When β-AlGaO3/β-In0.25Ga1.75O3 on β-Ga2O3(010) is calculated with a dielectric-dependent hybrid+SOC (remark: this method failed a lab check: barrier for holes), the hole barrier from the first layer into the second is 0.017 eV.
When the (0 0 1) face of Pt3S2Se2Te2 in C2/m, #12 (17.4 Å thick) is calculated with HSE06 (remark: doubtful: it includes the strain energy of another functional's geometry), the surface energy is 0.8 J/m².
When the (112) surface of ScC in Pnma is calculated with r2SCAN, the surface energy is 1.7 J/m².
We ran r2SCAN on Sc2InGe2 in P4/mbm, #127 and found that its mean Bader basin volume (Sc) is 12.2 Å³, its mean Bader basin volume (In) is 25.0 Å³ and its mean Bader basin volume (Ge) is 24.7 Å³.
When Y6WO12 in R-3, #148 (biaxial ε∥ = -1.5%, (11-20) plane) is calculated with r2SCAN, the lowest optical phonon at the zone centre (negative if imaginary) is 111.2 cm⁻¹, the mean electronic relative permittivity is 4.232 and the long-wavelength refractive index (mean over directions) is 2.057.
When Au_i diffusion in anatase titania (1+ charge state) is calculated with r2SCAN, the migration barrier (in all three dimensions) is 1.07 eV.
When CaAl2SiO6 in C2, #5 is calculated with r2SCAN (remark: signs depend on the cell's orientation), the Pockels coefficient (r22) is 0.49 pm/V, the Pockels coefficient (r43) is -0.47 pm/V, the Pockels coefficient (r32) is -0.44 pm/V, the Pockels coefficient (r63) is -0.06 pm/V, the Pockels coefficient (r12) is -0.04 pm/V and the Pockels coefficient (r41) is -0.04 pm/V.
When F-43m AlP(100) on F-43m CdS(110) is calculated with r2SCAN+rVV10, the work of separation is 1.23 J/m², the shortest distance across is 2.15 Å and the interface dipole is 1.17 eV.
We ran r2SCAN on amorphous SrSiTaOxNy (Sr:Si:Ta = 52:36:12, O:N = 85:15) (remark: a learned potential made the glass) and found that its formation energy is -2.857 eV/atom.
When LaZr2Al in Cmcm, #63 is calculated with HSE06, the volume is 27 Å³ per atom.
When Mg2Rh3In in Cmmm (-2.25% uniaxial strain along [100]) is calculated with LDA, the density of states within about 0.2 eV of the Fermi level is 0.406 states/eV per atom, the energy relative to the unstrained cell is 4.997 meV/atom and the uniaxial stress, positive in tension is -4.751 GPa.
When ThGeN in P2_1/m, #11 is calculated with HSE06, the calculated band gap with spin-orbit coupling is 0.00 eV.
When Y3TiPd12 in P4/mmm, #123 is calculated with r2SCAN, the mean Bader charge (Y) is 1.73 e, the mean Bader charge (Ti) is 1.59 e and the mean Bader charge (Pd) is -0.56 e.
When Hf3Co2Ru in P4/mmm is calculated with r2SCAN, the states at Fermi level with spin-orbit coupling is 0.34 per eV per atom and the cohesive energy with spin-orbit coupling is 6.13 eV/atom.
When AgIrO3 in P-1, #2 is calculated with HSE06, the calculated band gap is 0.7 eV.
When a V_In^0 center in Sc2In in P6_3/mmc, #194 (In-rich regime) is calculated with r2SCAN, the unrelaxed formation energy is 3.40 eV and the change of net moment is -0.5 μB.
When La3PtTe2 in I4/mmm, #139 is calculated with r2SCAN+rVV10, the electrons per atom (filled shells, La 5d) is 2.1, the band centre from the Fermi level (filled shells, La 5d) is -2.79 eV, the electrons per atom (filled shells, La 4f) is 0.2, the band centre from the Fermi level (filled shells, La 4f) is -2.66 eV, the electrons per atom (filled shells, Pt 5d) is 8.8 and the band centre from the Fermi level (filled shells, Pt 5d) is -3.63 eV.
We ran r2SCAN on Li6RuH8 in Fm-3m, #225 and found that its energy above hull is 13 meV/atom, its cohesive energy is 2.77 eV/atom and its density is 1.99 g/cm³.
We ran r2SCAN+rVV10 on Nb(110) [Im-3m] deposited on Ag2ZnSiO4(010) [Pc] and found that its shortest distance across is 2.13 Å and its interface dipole is -0.165 eV.
When holmium oxysulfide in P-3m1, #164 (at a temperature of 300 K) is calculated with r2SCAN, the median free path (heat carriers) is 59 nm, the median speed (heat carriers) is 2.6 km/s and the median lifetime (heat carriers) is 23 ps.
When Cd4ZnSe2Te3 in R3m is calculated with vdW-DF, the volume is 34 Å³ per atom.
We ran r2SCAN on cadmium carbodiimide in R-3m, #166 and found that its lattice constant a is 3.547 Å, its lattice constant c is 14.55 Å, its density is 4.790 g/cm³, its mean distance to the nearest neighbour is 1.514 Å, its shortest distance from N to its first shell of neighbours is 1.228 Å and its longest distance from N to its first shell of neighbours is 1.228 Å. When it is measured, a = 3.532, c = 14.555 Å (diffraction).
We ran r2SCAN shifted to the HSE06 gap+SOC on Rb2USi4O12 in P-1 and found that its refractive index at long wavelengths is 1.59, its electronic permittivity is 2.54, its refractive index at 589 nm is 1.61, its birefringence at long wavelengths is 0.056, its birefringence at 589 nm is 0.056 and its Abbe number is 58.
We ran r2SCAN+rVV10 on Cu3TaTe2S2 in Cmm2, #35 and found that its magnetic moment is 0.0 μB per atom.
When conduction electrons in silver plumbite in C2/c, #15 is calculated with HSE06+SOC, the highest power factor over relaxation time (with a coefficient of at least 100 microvolt per K, 600 K) is 8.5 ×10¹⁰ W/(m K² s) and the highest power factor over relaxation time (with a coefficient of at least 100 microvolt per K, 900 K) is 19 ×10¹⁰ W/(m K² s).
When Ir3Al in I4/mcm, #140 (under an applied pressure of 15 GPa) is calculated with r2SCAN, the reflectance at 589 nm is 59.57 %, the refractive index at 589 nm is 3.896, the extinction coefficient at 589 nm is 3.817, the refractive index at 193 nm is 1.571 and the extinction coefficient at 193 nm is 1.988.
We ran SCAN on wurtzite indium(III) nitride ((0001) biaxial strain, ε∥ = +2.25%, ε⊥ = 0) (remark: doubtful: the gap is so narrow that the bands may be crossed or inverted) and found that its calculated smallest direct gap is 0.041 eV. In the lab, unstrained InN (P63mc) shows a band gap of 0.7 eV (approximate).
We ran r2SCAN+U and HSE06 on mullite-type BiMn2O5 and found that its highest polar longitudinal frequency is 705 cm-1.
When Rb3Mn2H9 in R-3c, #167 is calculated with r2SCAN, the field gradient Vzz (Rb) is 3.08 ×10²¹ V/m², the field gradient's asymmetry (Rb) is 0.03, the quadrupole coupling size (Rb) is 9.95 MHz, the highest NQR line (Rb) is 4.98 MHz, the field gradient Vzz (Mn) is 0.22 ×10²¹ V/m² and the field gradient's asymmetry (Mn) is 0.02.
We ran r2SCAN+rVV10 on a V_I^0 center (site 2 of 2) in Sn3Br2I4 in P-3m1, #164 (supercell of 36 atoms) and found that its net spin moment of the cell is 1 μB and its largest spin moment on one atom is 0.123 μB.
When Cu5Si2S7 in C2, #5 is calculated with r2SCAN, the field gradient Vzz (Si) is 2.63 ×10²¹ V/m² and the field gradient's asymmetry (Si) is 0.11.
We ran r2SCAN on Ni5Pt7 in Pm, #6 and found that its plasma frequency is 4.85 eV, its rms Fermi velocity is 3.99 ×10⁵ m/s, its resistivity times mean free path is 10.1 ×10⁻¹⁶ Ω m², its lowest plasma frequency is 3.91 eV, its highest plasma frequency is 6.15 eV and its resistivity times mean free path along best axis is 6.52 ×10⁻¹⁶ Ω m².